DFT results

According to HSE06 hybrid DFT, PbMo<sub>6</sub>O<sub>12</sub> in #148 has a calculated band-gap energy of 1.81 eV. According to HSE06 hybrid DFT, lutetium manganite (LuMnO<sub>3</sub>) in #62 has a calculated band-gap energy of 2.73 eV. As measured, LuMnO3 (P63cm) has a band gap of 1.1 eV (single crystal, onset of optical conductivity). According to r²SCAN+rVV10, YSBr in #59 has an electron effective mass m* of 0.93 m_e. At the r2SCAN meta-GGA level, SrSiN<sub>2</sub> in #33 shows an electron effective mass m* of 2.90 m_e. At the r2SCAN meta-GGA level, chromium diboride (CrB<sub>2</sub>) in #194 (remark: metallic, and in good metals electrons carry most of the heat) shows a bulk/shear modulus ratio of 1.13, a longitudinal elastic wave velocity (v<sub>l</sub>) of 10.9 km s⁻¹, a v<sub>t</sub> of 6.92 km s⁻¹, an average acoustic velocity of 7.61 km s⁻¹, a Debye temperature (Θ<sub>D</sub>) of 1144 K and a minimum phonon thermal conductivity of 3.5 W/(m K). Experiment gives CrB2 (P6/mmm) a Debye temperature of 690 K (calorimetric, corrected for antiferromagnetic magnon contribution, low-temperature heat capacity). At the r2SCAN meta-GGA level, BiScV2O8 in P-3m1 shows an avg. Bader vol. (Bi) of 17.6 Å3, an avg. Bader vol. (Sc) of 8.6 Å3, an avg. Bader vol. (V) of 7.6 Å3 and an avg. Bader vol. (O) of 16.4 Å3. According to r²SCAN+rVV10, Si(CN2)2 in Pn-3m has a D<sub>calc</sub> of 1.23 g cm⁻³, a formation energy with respect to competing phases of 260 meV/atom and a cohesive energy of the solid of 5.83 eV per atom. At the r²SCAN + SOC level, MgZnSnSe<sub>4</sub> in #82 shows a conductivity-to-relaxation-time ratio (undoped, a direction, 900 K) of 0.00023 ×10¹⁸ per Ω m s and an intrinsic σ/τ along c at 900 K of 0.00018 ×10¹⁸ per Ω m s. According to r2SCAN meta-GGA, Ag<sub>8</sub>Al<sub>3</sub> in #12 has a reflectivity (450 nm) of 62 %, a reflectivity (550 nm) of 69 %, a reflectivity (633 nm) of 72 % and a reflectivity (650 nm) of 73 %. According to r²SCAN with HSE06 band edges, a zinc-site vacancy in CdSb-type zinc monoarsenide (optimal growth conditions for forming the defect) (remark: further charges may be stable) has a ΔE<sub>f</sub>(q = 0) with the Fermi energy at the VBM of 1.35 eV, a ΔE<sub>f</sub>(q = -1) with the Fermi energy at the VBM of 1.36 eV and a ΔE<sub>f</sub>(q = -2) with the Fermi energy at the VBM of 1.39 eV. According to DFT (PBEsol), Fe3Pt2PdNi6 in Pmm2 (at 2.5 GPa) has a mean atomic volume of 11.8 Å³ per atom. At the DFT (PBEsol) level, tetragonal DyRu2Pb2 in #139 shows a formation energy from the elements of 0.19 eV per atom.